Computed values

Q: What does r2SCAN with HSE06 band edges give for the zinc selenide (001)–ScGa interface (remark: this method failed its lab check)?
A: The ΦBn is 0.96 eV and the ΦBp is 1.33 eV.

Task: estimate the r2SCAN result for monoclinic Cd3O2Cl2 (space group No. 14).
Answer: high-frequency dielectric constant ε∞ 4.14, ionic dielectric constant 8.16, RI 2.03, optical birefringence 0.049, reflectivity below the band gap 0.116 and αel 15.8 Å³ per formula unit

Task: estimate the r2SCAN+rVV10 shifted to the HSE06 gap result for nitronium nitrate (N2O5) (space group P63/mmc).
Answer: long-wavelength limit of the optical refractive index n∞ 1.73, high-frequency dielectric constant ε∞ 3.00, 589 nm refractive index 1.77, long-wavelength birefringence 0.163, birefringence at a wavelength of 589 nm 0.169 and Abbe number Vd 22

Task: estimate the PET-OMAD-S (machine-learned potential) result for rhombohedral ordered SnS0.25Te0.75 (space group No. 166).
Answer: atomic volume 29 Å3/atom

Q: What does r2SCAN+rVV10 with HSE06 band edges give for R-3c Fe2O3(0001) on P3121 GaPO4(0001)?
A: The valence band offset of the film with respect to the substrate is 1.58 eV and the conduction band offset of the film with respect to the substrate is -1.69 eV.

Task: estimate the rSCAN result for tetragonal Nb3Mo2Rh (space group No. 123).
Answer: electronic density of states near the Fermi level (within about 0.2 eV) 0.632 states/eV per atom

Task: estimate the r2SCAN+rVV10 with HSE06 band edges result for Sr substituting for Rb in monoclinic ordered Cs0.4Rb0.6Br (space group No. 12) (2a site (0, 0, 0), most favorable growth conditions for the defect).
Answer: formation energy for EF in the middle of the band gap -2.01 eV

Task: estimate the BLYP result for cubic Cs2SiH6 (space group No. 225).
Answer: atomic volume 19 Å3/atom

Task: estimate the r2SCAN+rVV10 result for Fm-3m LaMg3(111) on C2/m MgV2O6(001) (remark: this method failed a lab check: work of separation).
Answer: ideal work of separation 3.82 J/m²

Task: estimate the r2SCAN result for Zn3Ta2O8 (space group C2/c).
Answer: atomic volume 12 Å3/atom
Experiment gives it a volume of 12.26 Å³/atom (diffraction).

Q: What does r2SCAN give for orthorhombic Ag2BeSiO4 (space group No. 29)?
A: The mean Bader charge on silver atoms is 0.64 e, the mean Bader charge on beryllium atoms is 1.77 e, the mean Bader charge on silicon atoms is 3.31 e and the mean Bader charge on oxygen atoms is -1.59 e.

Task: estimate the HSE06 result for cubic LiRu2Si (space group No. 225).
Answer: wavenumber of the lowest-lying optical phonon at the Brillouin zone centre (negative if imaginary) 163.9 cm⁻¹

Q: What does r2SCAN+rVV10 shifted to the HSE06 gap give for monoclinic cacodylic acid (C2H7AsO2)?
A: The refractive index nb at 589 nm is 1.61, the n (λ = 589 nm, E at 7° to a) is 1.63 and the RI at 589 nm (close to the ab-plane normal) is 1.65.

Q: What does HSE06 give for Ce substituting for Hf in amorphous Hf18.18La18.18O63.64 (remark: this method failed its lab check; a learned potential made the glass)?
A: The CTL standard deviation across sites, (+1/0), relative to E_VBM is 0.19 eV and the CTL standard deviation across sites, (0/-1), relative to E_VBM is 0.47 eV.

Q: What does r2SCAN give for tetragonal Ti4SiBi2 (space group No. 140)?
A: The per-atom electron population of the occupied Bi(6p) states is 3.7 and the normalized first moment of the occupied Bi 6p projected density of states about EF is -2.97 eV.

Q: What does r2SCAN+rVV10 give for rhombohedral ZnPt3O8 (space group No. 166)?
A: The work function W of the 2D sheet is 7.37 eV, the single-layer total magnetization is 2 μB per formula unit, the layer thickness d (between outermost atomic centres) is 1.94 Å, the layer strain upon isolation from the bulk is -0.4 %, the bulk interlayer spacing is 4.16 Å and the shortest distance between atoms in adjacent layers is 2.89 Å.

Task: estimate the r2SCAN+rVV10 result for a cubic barium fluoride (110)/orthorhombic MgTe2O5(110) junction, lattice match 2.
Answer: ideal work of separation 0.689 J/m², shortest distance across the interface 1.91 Å and interface dipole -1.60 eV

Q: What does r2SCAN+U give for Bi2CoO5 (space group C2/c)?
A: The per-atom electron population of the occupied Bi(6s) states is 1.6, the occupied Bi 6s band centre relative to the VBM is -8.68 eV, the per-atom electron population of the occupied Bi(6p) states is 1.2, the occupied Bi 6p band centre relative to the VBM is -4.27 eV, the per-atom electron population of the occupied Co(3d) states is 6.8 and the occupied Co 3d band centre relative to the VBM is -4.74 eV.

Task: estimate the r2SCAN+rVV10 with HSE06 band edges result for orthorhombic copper monotelluride (001) on tetragonal silver gallium sulfide (110) (remark: this method failed a lab check: a barrier's change between two metals on one substrate).
Answer: ΦBn 0.53 eV and ΦBp 1.74 eV

Q: What does r2SCAN+U give for monoclinic Ba2Mn(PO4)2 (space group No. 14)?
A: The Neel temperature is 4.9 K, the MFA critical temperature Tc is 10 K, the Curie-Weiss temperature θCW is -13 K, the magnon band width is 1.2 meV, the maximum magnon propagation speed is 0.74 km s⁻¹ and the smallest spin wave velocity is 0.25 km s⁻¹.

Task: estimate the r2SCAN shifted to the HSE06 gap result for Li6Nd(BO3)3 (space group P21/c) (remark: 4f levels left out).
Answer: lowest photon energy with direct absorption coefficient α_dir ≥ 1 μm⁻¹ 7.01 eV, calculated absorption threshold measured from the band-gap energy 0.67 eV, lowest photon energy with direct absorption coefficient α_dir ≥ 10 μm⁻¹ 7.73 eV, α_dir(589 nm) 0.00 per μm and ideal solar cell efficiency η (thickness L = 0.5 μm, direct absorption) 0.0 %

Task: estimate the r2SCAN with HSE06 band edges result for Cl substituting for O in trigonal AlGeO3 (space group No. 162) (optimal growth conditions for forming the defect) (remark: further charges may be stable).
Answer: formation energy for EF in the middle of the band gap 1.99 eV

Task: estimate the r2SCAN with HSE06 band edges result for a Mg monovacancy in orthorhombic Mg2VN3 (space group No. 36) (optimal growth conditions for forming the defect).
Answer: formation energy for EF in the middle of the band gap 4.47 eV

Task: estimate the r2SCAN result for orthorhombic silver metagermanate (space group No. 19).
Answer: C11 120 GPa, C12 80.3 GPa, C13 91.1 GPa, C22 90.9 GPa, C23 77.7 GPa and C33 114 GPa